Computed values

formula & space group & case & theory & result & expt. \\
\hline
TiTaSiGe & Pmmn & - & DFT (r2SCAN) & theoretical band gap 0.0 eV & - \\
WMoCSi & P3m1 & - & DFT (PBEsol) & lowest Γ-point phonon frequency excluding acoustic modes (imaginary reported as negative) 169.5 cm-1; e-ph resistivity at 300 K (I ∥ ab) 26.66 uOhm cm; ρph(300 K) along c 13.71 uOhm cm; λep 0.312; conduction-electron mean free path at 300 K 7.997 nm & - \\
Ruddlesden-Popper Ba2ZrO4 & I4/mmm & - & PET-OMat-S (machine-learned potential) & average volume per atom 17 A^3/atom & volume = 17.16 Å³/atom (diffraction) \\
delta-GaSe & P63mc & two-dimensional crystal, N = 3 layers & PBE+D3(BJ) & cleavage energy 0.3 J/m^2 & - \\
Co9H & I4/mmm & transition: Curie & PBE force theorem & force-theorem Weiss temperature 1514 K; energy width of the spin-wave dispersion within the force-theorem approach 687 meV; spin-wave stiffness D from the magnetic force theorem 604 meV Å² & - \\
BaCu2S2 & I4/mmm & - & PET-OMat-S (machine-learned potential) & ΔHf -0.9 eV/atom & - \\
BaMg2P2 & P-3m1 & - & PBE+D3(BJ) & directionally averaged hole effective mass (harmonic mean) 0.340 m_0 & - \\
NbMo2 & P-3m1 & - & DFT (PBEsol) & lowest Γ-point phonon frequency excluding acoustic modes (imaginary reported as negative) 204.0 cm-1; e-ph resistivity at 300 K (I ∥ ab) 4.275 uOhm cm; ρph(300 K) along c 4.171 uOhm cm; λep 0.275; conduction-electron mean free path at 300 K 17.32 nm & - \\